Computed values

| crystal | symmetry | case | functional | remark | result | lab value |
|---|---|---|---|---|---|---|
| Hf<sub>4</sub>Ni<sub>4</sub>SnGe<sub>3</sub> | #215 | - | PET-OMAD-S (machine-learned potential) | - | mean linear expansion coefficient α at 300 K 8.032 ×10⁻⁶ K⁻¹; macroscopic Grüneisen parameter at 300 K 1.456; Cp (300 K) 284.2 J/(mol K); third-law entropy at 298.15 K 385.4 J/(mol K) | - |
| LiAcZrO<sub>4</sub> | #129 | - | r2SCAN, harmonic | - | r2SCAN first phonon gap ω<sub>top</sub>/ω<sub>bottom</sub> (no gap = 1) 1.05; phonon zero-point energy computed with the r2SCAN functional 58.4 meV atom⁻¹; vibrational entropy S<sub>vib</sub> at 298 K (r2SCAN) 156.1 J/(mol K); C<sub>V</sub>(298 K) from r2SCAN harmonic phonons 140.7 J/(mol K) | - |
| delta′-LiAl3 | Pm-3m | - | DFT (PBE) | - | frequency of the lowest Γ-point optical mode (negative values denote imaginary frequencies) 208.2 cm^-1; mean linear expansion coefficient α at 300 K 19.44 ×10⁻⁶ K⁻¹; macroscopic Grüneisen parameter at 300 K 1.632; Cp (300 K) 92.72 J/(mol K); third-law entropy at 298.15 K 100.08 J/(mol K) | - |
| ThPd<sub>2</sub>Ge<sub>2</sub> | #139 | element: Ge | PBEsol, harmonic, at constant volume | - | PBEsol harmonic phonon heat capacity C<sub>V</sub> at 298 K 119.5 J/(mol K) | - |
| RbO<sub>2</sub> | #139 | - | DFT (PBEsol) | doubtful | mean linear expansion coefficient α at 300 K 54.36 ×10⁻⁶ K⁻¹; α<sub>⊥c</sub>(300 K) 65.16 ×10⁻⁶ K⁻¹; linear thermal expansivity along c at 300 K 32.76 ×10⁻⁶ K⁻¹; macroscopic Grüneisen parameter at 300 K 2.069; Cp (300 K) 75.63 J/(mol K); third-law entropy at 298.15 K 110.55 J/(mol K) | - |
| zinc-blende ZnS | - | - | DFT (PBEsol) | - | mean linear expansion coefficient α at 300 K 6.335 ×10⁻⁶ K⁻¹; macroscopic Grüneisen parameter at 300 K 0.774; Cp (300 K) 45.16 J/(mol K); third-law entropy at 298.15 K 58.74 J/(mol K) | linear thermal expansion coefficient 6.3 10⁻⁶/K (273 K, multispectral grade), Grüneisen parameter -0.14 (zincblende, low-temperature limit, from thermal expansion), heat capacity 46 J/(mol K) (298.15 K, evaluated table of thermochemical data), standard entropy 57.7 J/(mol K) (298 K, more stable of two crystalline forms) |
| LuGaTe<sub>2</sub> | #227 | - | PBEsol, quasi-harmonic to first order, at constant pressure, with the electrons' part, if any | - | C<sub>p</sub> at 300 K (PBEsol) 100.4 J/(mol K) | - |
| B2 MgAg | #221 | - | DFT (PBEsol) | - | mean linear expansion coefficient α at 300 K 20.71 ×10⁻⁶ K⁻¹; macroscopic Grüneisen parameter at 300 K 2.020; Cp (300 K) 49.44 J/(mol K); third-law entropy at 298.15 K 74.82 J/(mol K) | linear thermal expansion coefficient 21 10⁻⁶/K (293 K), heat capacity 48.8 J/(mol K) (290 to 373 K) |
| fluorite-type PtIn<sub>2</sub> | - | - | PET-OMAD-S (machine-learned potential) | - | frequency of the lowest Γ-point optical mode (negative values denote imaginary frequencies) 134.9 cm^-1; mean linear expansion coefficient α at 300 K 12.44 ×10⁻⁶ K⁻¹; macroscopic Grüneisen parameter at 300 K 1.966; Cp (300 K) 74.55 J/(mol K); third-law entropy at 298.15 K 129.75 J/(mol K) | - |
| B20 MnSi | - | double counting: fixed, kelvin: 600 | PBEsol+DMFT at 600 K with a fixed double counting, paramagnetic | - | paramagnetic DMFT band gap 0.0 eV; DMFT mass enhancement 1/Z 2.0; Sommerfeld parameter γ per f.u. in dynamical mean-field theory (DMFT) 12.8 mJ/(mol K²); largest long-lived local moment of the paramagnet along a single axis from dynamical mean-field theory 0.8 μB; largest instantaneous local magnetic moment along one axis from DMFT 2.04 μB | MnSi (P213): band gap 0 eV (a metal, no gap), Sommerfeld coefficient 36 mJ/(mol K²) (from C/T extrapolated to 0 K) |
| Sr<sub>2</sub>CoO<sub>3</sub>Cl | #107 | - | harmonic phonons (r2SCAN+U, with PBE+U's Born charges) | - | first phononic bandgap edge ratio f<sub>upper</sub>/f<sub>lower</sub> from r2SCAN+U (1 when there is no gap) 1.1; r2SCAN+U ZPE 47.5 meV atom⁻¹; vibrational contribution to the entropy at T = 298 K from r2SCAN with a Hubbard U correction 186.2 J/(mol K); r2SCAN+U harmonic constant-volume heat capacity at 298 K 149.8 J/(mol K) | - |
| zinc-blende BeTe | - | P = 4 GPa | DFT-LDA | - | mean linear expansion coefficient α at 300 K 5.180 ×10⁻⁶ K⁻¹; macroscopic Grüneisen parameter at 300 K 0.772; Cp (300 K) 39.66 J/(mol K); third-law entropy at 298.15 K 49.98 J/(mol K) | BeTe (F-43m) at ambient pressure: linear thermal expansion coefficient 7.66 10⁻⁶/K (300 K, handbook value) |
| zircon-type HfSiO<sub>4</sub> | - | - | PET-OMAD-S (machine-learned potential) | - | frequency of the lowest Γ-point optical mode (negative values denote imaginary frequencies) 145.6 cm^-1; mean linear expansion coefficient α at 300 K 2.658 ×10⁻⁶ K⁻¹; macroscopic Grüneisen parameter at 300 K 0.671; Cp (300 K) 101.64 J/(mol K); third-law entropy at 298.15 K 92.22 J/(mol K) | linear thermal expansion coefficient 3.6 10⁻⁶/K (298 to 1573 K, XRD) |
| rock-salt CaO | #225 | - | DFT-LDA | - | mean linear expansion coefficient α at 300 K 10.58 ×10⁻⁶ K⁻¹; macroscopic Grüneisen parameter at 300 K 1.552; Cp (300 K) 42.20 J/(mol K); third-law entropy at 298.15 K 38.34 J/(mol K) | linear thermal expansion coefficient 12.6 10⁻⁶/K (294 to 811 K), Grüneisen parameter 1.35 (300 K), heat capacity 42.8 J/(mol K), standard entropy 38.2 J/(mol K) (lime) |
| NbMo | Pm-3m | - | PET-OMAD-S (machine-learned potential) | - | mean linear expansion coefficient α at 300 K 6.503 ×10⁻⁶ K⁻¹; macroscopic Grüneisen parameter at 300 K 1.647; Cp (300 K) 47.22 J/(mol K); third-law entropy at 298.15 K 61.10 J/(mol K) | - |
| LiBeAs | #129 | - | r2SCAN, harmonic | - | vibrational entropy S<sub>vib</sub> at 298 K (r2SCAN) 68.4 J/(mol K); softest cell-doubling zone-boundary phonon in r2SCAN (imaginary frequencies given as negative) 61 cm^-1; largest vibrational wavenumber at the Brillouin-zone centre (r2SCAN, LO shift omitted) 570 cm^-1; mean vibrational frequency from the r²SCAN functional 278 cm^-1; phonon zero-point energy computed with the r2SCAN functional 51.8 meV atom⁻¹; largest imaginary phonon frequency (r2SCAN, given as negative, 0 if none) 0 cm^-1 | - |
| Be2SiON2 | Cmc21 | - | r2SCAN, harmonic | - | phonon zero-point energy computed with the r2SCAN functional 116.0 meV atom⁻¹; vibrational entropy S<sub>vib</sub> at 298 K (r2SCAN) 42.6 J/(mol K) | - |
| Th<sub>2</sub>MoC<sub>2</sub> | #139 | - | PBEsol, quasi-harmonic to first order, at constant pressure | - | C<sub>p</sub> at 300 K (PBEsol) 112.5 J/(mol K) | - |
| ordered CdS<sub>0.5</sub>Se<sub>0.5</sub> | #156 | - | DFT (PBEsol) | - | frequency of the lowest Γ-point optical mode (negative values denote imaginary frequencies) 37.12 cm^-1; mean linear expansion coefficient α at 300 K 3.509 ×10⁻⁶ K⁻¹; α<sub>⊥c</sub>(300 K) 4.087 ×10⁻⁶ K⁻¹; linear thermal expansivity along c at 300 K 2.351 ×10⁻⁶ K⁻¹; macroscopic Grüneisen parameter at 300 K 0.400; Cp (300 K) 47.32 J/(mol K) | - |
| ordered CdTe<sub>0.75</sub>S<sub>0.25</sub> | #8 | - | DFT (PBEsol) | - | mean linear expansion coefficient α at 300 K 3.627 ×10⁻⁶ K⁻¹; macroscopic Grüneisen parameter at 300 K 0.383; Cp (300 K) 48.30 J/(mol K); third-law entropy at 298.15 K 90.86 J/(mol K) | - |
| rock-salt KBr | Fm-3m | - | PET-OMAD-S (machine-learned potential) | - | mean linear expansion coefficient α at 300 K 42.27 ×10⁻⁶ K⁻¹; macroscopic Grüneisen parameter at 300 K 1.631; Cp (300 K) 52.14 J/(mol K); third-law entropy at 298.15 K 97.68 J/(mol K) | linear thermal expansion coefficient 39 10⁻⁶/K (rocksalt, 293 K), Grüneisen parameter 1.5 (NaCl structure, from thermal data), heat capacity 52.3 J/(mol K) (298 K), standard entropy 95.94 J/(mol K) (single crystal, 298.15 K, adiabatic calorimetry) |
| Mn<sub>8</sub>Be<sub>3</sub>B<sub>6</sub> | #65 | - | PBEsol, quasi-harmonic to first order, at constant pressure, with the electrons' part, if any | - | C<sub>p</sub> at 300 K (PBEsol) 313 J/(mol K) | - |
| BaIn2Te4 | I422 | element: Ba | PBEsol, harmonic | - | ω<sub>upper</sub>/ω<sub>lower</sub> for the first phonon band gap (PBEsol, 1 if none) 1.08; ZPE (PBEsol) 17.4 meV atom⁻¹; PBEsol vibrational entropy S<sub>vib</sub> at 298 K 344.4 J/(mol K); PBEsol harmonic phonon heat capacity C<sub>V</sub> at 298 K 170.8 J/(mol K); PBEsol barium phonon band center 72 cm^-1 | - |
| antifluorite Li<sub>2</sub>Te | - | - | DFT (PBEsol) | - | mean linear expansion coefficient α at 300 K 23.23 ×10⁻⁶ K⁻¹; macroscopic Grüneisen parameter at 300 K 1.152; Cp (300 K) 68.76 J/(mol K); third-law entropy at 298.15 K 88.92 J/(mol K) | - |
| Ba3La2Al2O7(O2)2 | I4/mmm | - | PBEsol, harmonic, at constant volume | - | PBEsol harmonic phonon heat capacity C<sub>V</sub> at 298 K 365 J/(mol K) | - |
| Li<sub>3</sub>Ga<sub>2</sub> | #166 | - | DFT (PBEsol) | - | frequency of the lowest Γ-point optical mode (negative values denote imaginary frequencies) 131.3 cm^-1; mean linear expansion coefficient α at 300 K 27.30 ×10⁻⁶ K⁻¹; α<sub>⊥c</sub>(300 K) 25.42 ×10⁻⁶ K⁻¹; linear thermal expansivity along c at 300 K 31.05 ×10⁻⁶ K⁻¹; macroscopic Grüneisen parameter at 300 K 1.350; Cp (300 K) 113.80 J/(mol K) | - |
| BeGeF<sub>6</sub> | #148 | - | r2SCAN, harmonic, at constant volume | - | C<sub>V</sub>(298 K) from r2SCAN harmonic phonons 152.8 J/(mol K) | - |
| CuPSe<sub>3</sub> | #162 | element: Cu | PET-OMAD, harmonic, at constant volume, on a structure that the potential relaxed and DFT didn't | - | harmonic heat capacity at 298 K by a learned potential 116.0 J/(mol K) | - |
| delafossite CuInO<sub>2</sub> | - | - | DFT (PBEsol) | - | third-law entropy at 298.15 K 97.24 J/(mol K) | - |
| Zr<sub>5</sub>Ir<sub>3</sub>N | #193 | - | r2SCAN, quasi-harmonic to first order, at constant pressure, with the electrons' part, if any | - | r2SCAN isobaric heat capacity at 300 K 217.8 J/(mol K) | - |
| NaAg2SbCl6 | R-3 | temperature: 300 | self-consistent phonons (a learned potential corrected by PBEsol, on DFT's structure as the potential relaxed it when warm) | - | F<sub>vib</sub>(300 K) from SCPH with a PBEsol-corrected MLIP -59.4 meV atom⁻¹; phonon entropy S<sub>ph</sub> (300 K, SCPH, PBEsol-corrected machine-learning force field) 442 J/(mol K) | - |
| CdMgSSe | #156 | - | DFT (PBEsol) | - | frequency of the lowest Γ-point optical mode (negative values denote imaginary frequencies) 47.74 cm^-1; mean linear expansion coefficient α at 300 K 3.660 ×10⁻⁶ K⁻¹; α<sub>⊥c</sub>(300 K) 5.069 ×10⁻⁶ K⁻¹; macroscopic Grüneisen parameter at 300 K 0.398; Cp (300 K) 92.32 J/(mol K); third-law entropy at 298.15 K 139.52 J/(mol K) | - |